Simulation summary

- V5C4N [R-3m, no. 166]: DFT (r2SCAN) elastic tensor component C33 584.7 GPa, elastic tensor component C44 217.9 GPa, Poisson's ratio from the Hill-averaged bulk and shear moduli 0.229, longitudinal sound velocity vl (polycrystalline) 10.10 km/s, transverse elastic wave velocity in the polycrystal 5.984 km/s, θD^el 954.0 K
- TiNbCN [I-4m2, no. 119]: DFT (PBEsol) elastic tensor component C33 674.0 GPa, elastic tensor component C44 171.5 GPa, Poisson's ratio from the Hill-averaged bulk and shear moduli 0.225, longitudinal sound velocity vl (polycrystalline) 9.278 km/s, transverse elastic wave velocity in the polycrystal 5.525 km/s, θD^el 839.9 K [experiment: TiNbCN (alloy, Fm-3m): Poisson's ratio = 0.22 (sound velocity)]
- Al4P2AsSb [R3m, no. 160]: DFT (PBEsol) elastic tensor component C33 142.7 GPa, elastic tensor component C44 32.87 GPa, Poisson's ratio from the Hill-averaged bulk and shear moduli 0.274, Vickers hardness predicted by an empirical model 5.788 GPa, longitudinal sound velocity vl (polycrystalline) 6.113 km/s, transverse elastic wave velocity in the polycrystal 3.412 km/s
- KSrSCl [R3m, no. 160]: DFT (PBEsol) elastic tensor component C33 38.08 GPa, elastic tensor component C44 16.55 GPa, Poisson's ratio from the Hill-averaged bulk and shear moduli 0.255, longitudinal sound velocity vl (polycrystalline) 4.196 km/s, transverse elastic wave velocity in the polycrystal 2.406 km/s, θD^el 258.5 K